## AgCuPS$_{4}$ (space group I$\bar{4}$)
HSE06 results
minimum optical phonon frequency ω$_{min}$ at the Γ point (imaginary modes negative): 46.51 1/cm

## La$_{3}$YO (space group Pm$\bar{3}$m)
AM05 results
minimum optical phonon frequency ω$_{min}$ at the Γ point (imaginary modes negative): 92.70 1/cm

## tin sesquisulfide (space group C2/m)
r2SCAN+rVV10 results
minimum optical phonon frequency ω$_{min}$ at the Γ point (imaginary modes negative): 52.99 1/cm

## CaLaPd$_{4}$Ge$_{2}$ (space group P$\bar{6}$m2)
PBEsol results
minimum optical phonon frequency ω$_{min}$ at the Γ point (imaginary modes negative): 51.72 1/cm

## Mg$_{3}$Y$_{3}$Zn$_{2}$Al (space group P$\bar{6}$2m)
PBEsol results
minimum optical phonon frequency ω$_{min}$ at the Γ point (imaginary modes negative): 96.08 1/cm
basal-plane ρ$_{e}$-ph at room temperature: 113.6 μΩ cm
c-axis electron-phonon resistivity at room temperature: 23.59 μΩ cm
electron-phonon coupling constant λ: 0.331
electronic MFP λ$_{e}$ (T = 300 K): 5.014 nm

## Na$_{2}$PdH$_{6}$ (space group Fm$\bar{3}$m), uniaxial strain ε = +1% along [001]
r2SCAN+D3(BJ) results
minimum optical phonon frequency ω$_{min}$ at the Γ point (imaginary modes negative): 152.0 1/cm
average electronic part of the relative permittivity: 3.382
long-wavelength index of refraction (isotropic average): 1.839
birefringence (n$_{e}$ − n$_{o}$): -0.002

## cubic boron phosphide, uniaxial strain ε = +1% along [110]
r2SCAN+D3(BJ)-ATM results
minimum optical phonon frequency ω$_{min}$ at the Γ point (imaginary modes negative): 813.1 1/cm
average electronic part of the relative permittivity: 8.743
long-wavelength index of refraction (isotropic average): 2.957
lab value: unstrained BP (zincblende, F-43m): electronic permittivity 8.6, refractive index 3.1 (visible range)

## Nb3FeCu (space group Fmmm)
PET-OMat-S (machine-learned potential) results
minimum optical phonon frequency ω$_{min}$ at the Γ point (imaginary modes negative): 57.77 1/cm

## RbNaCdTe2 (space group I-4m2)
PBEsol results
minimum optical phonon frequency ω$_{min}$ at the Γ point (imaginary modes negative): 45.61 1/cm

## CaZn$_{2}$Sn (space group Fm$\bar{3}$m)
BEEF-vdW results
minimum optical phonon frequency ω$_{min}$ at the Γ point (imaginary modes negative): 91.69 1/cm

## antiperovskite La$_{3}$InO
LDA results
minimum optical phonon frequency ω$_{min}$ at the Γ point (imaginary modes negative): 90.23 1/cm

## stannite Ag$_{2}$ZnSnTe$_{4}$
PET-MAD-S 1.6 (machine-learned potential) results
minimum optical phonon frequency ω$_{min}$ at the Γ point (imaginary modes negative): 39.99 1/cm

## BaMgAl$_{3}$ (space group I$\bar{4}$m2), uniaxial strain ε = -1% along [100]
SevenNet-l3i5 (machine-learned potential) results
minimum optical phonon frequency ω$_{min}$ at the Γ point (imaginary modes negative): 86.62 1/cm

## ZrMn$_{2}$S$_{6}$ (space group P$\bar{3}$m1)
r2SCAN+rVV10 results
minimum optical phonon frequency ω$_{min}$ at the Γ point (imaginary modes negative): 28.34 1/cm

## Ba2ScO3 (space group Immm), +1.5% uniaxial strain along [001], other dimensions held
MACE-MPA-0 (machine-learned potential) results
minimum optical phonon frequency ω$_{min}$ at the Γ point (imaginary modes negative): 64.54 1/cm

## Bi$_{2}$N (space group I4$_{1}$/amd)
r2SCAN results
minimum optical phonon frequency ω$_{min}$ at the Γ point (imaginary modes negative): -208.2 1/cm

## Ga7AlAs7Bi (space group R3m)
PBEsol results
remark: metallic, and in good metals electrons carry most of the heat; the lattice part leaves out scattering by electrons, so may be too high
minimum optical phonon frequency ω$_{min}$ at the Γ point (imaginary modes negative): 22.97 1/cm
average κ$_{L}$ at room temperature: 5.756 W/(m K)
basal-plane (⊥ c) lattice thermal conductivity at room temperature: 7.696 W/(m K)
directionally averaged lattice thermal conductivity at room temperature without isotope scattering: 5.831 W/(m K)

## Mn$_{2}$Fe$_{5}$Ni$_{3}$ (space group P2/m)
MEAM (force field) results
minimum optical phonon frequency ω$_{min}$ at the Γ point (imaginary modes negative): -41.47 1/cm

## CsKBr$_{2}$ (space group R$\bar{3}$m), P = 2 GPa
HSE06 results
minimum optical phonon frequency ω$_{min}$ at the Γ point (imaginary modes negative): 71.11 1/cm

## Pt$_{10}$GaPb (space group Pmmm)
PBEsol results
minimum optical phonon frequency ω$_{min}$ at the Γ point (imaginary modes negative): 37.97 1/cm

## Cu$_{2}$CdSiSe$_{4}$ (space group Pmn2$_{1}$), +3% strain along [010], no Poisson relaxation
SevenNet-l3i5 (machine-learned potential) results
minimum optical phonon frequency ω$_{min}$ at the Γ point (imaginary modes negative): 41.28 1/cm

## Sc2AlGaW2O12 (space group P-3)
PBEsol results
minimum optical phonon frequency ω$_{min}$ at the Γ point (imaginary modes negative): 61.99 1/cm
average electronic part of the relative permittivity: 5.563
long-wavelength index of refraction (isotropic average): 2.358
birefringence (n$_{e}$ − n$_{o}$): -0.228

## NbRu5PtAl5 (space group I-4m2)
PBEsol results
minimum optical phonon frequency ω$_{min}$ at the Γ point (imaginary modes negative): 101.8 1/cm

## CaIn$_{2}$Te$_{4}$ (space group I$\bar{4}$)
PBEsol results
minimum optical phonon frequency ω$_{min}$ at the Γ point (imaginary modes negative): 47.35 1/cm
average electronic part of the relative permittivity: 9.227
long-wavelength index of refraction (isotropic average): 3.038

## Sr$_{2}$TeI$_{2}$ (space group P$\bar{3}$m1)
HSE06+D3 results
minimum optical phonon frequency ω$_{min}$ at the Γ point (imaginary modes negative): 42.52 1/cm

## CaMgAsCl (space group R$\bar{3}$m), P = 3 GPa
rVV10 results
minimum optical phonon frequency ω$_{min}$ at the Γ point (imaginary modes negative): 84.49 1/cm

## CdZn$_{2}$SeTe$_{2}$ (space group P2), +2.4% strain along [010], no Poisson relaxation
PBEsol results
minimum optical phonon frequency ω$_{min}$ at the Γ point (imaginary modes negative): 25.54 1/cm

## MoRu$_{4}$Cu (space group I422)
PET-OMat-S (machine-learned potential) results
minimum optical phonon frequency ω$_{min}$ at the Γ point (imaginary modes negative): 28.76 1/cm

## MoIr$_{2}$Cu (space group I4/mmm)
MACE-MPA-0 (machine-learned potential) results
minimum optical phonon frequency ω$_{min}$ at the Γ point (imaginary modes negative): 105.8 1/cm

## beta-silicon nitride (space group P6$_{3}$/m), uniaxial strain ε = -0.75% along [11$\bar{2}$0]
PBEsol results
minimum optical phonon frequency ω$_{min}$ at the Γ point (imaginary modes negative): 171.2 1/cm
average electronic part of the relative permittivity: 4.314
long-wavelength index of refraction (isotropic average): 2.077
lab value: Si3N4 (β, P63/m): refractive index 2.05 (at 589 nm, least principal value, depends strongly on additives or impurities); unstrained Si3N4 (P63/m): electronic permittivity 4

## RbK2LuBr6 (space group R3, no. 146)
r2SCAN results
minimum optical phonon frequency ω$_{min}$ at the Γ point (imaginary modes negative): 37.76 1/cm
average electronic part of the relative permittivity: 2.572
long-wavelength index of refraction (isotropic average): 1.604
birefringence (n$_{e}$ − n$_{o}$): -0.002

## Y$_{2}$Ni$_{2}$Ga (space group Immm), ε$_{biax}$ = +0.75% in the (001) plane
r2SCAN results
minimum optical phonon frequency ω$_{min}$ at the Γ point (imaginary modes negative): 125.8 1/cm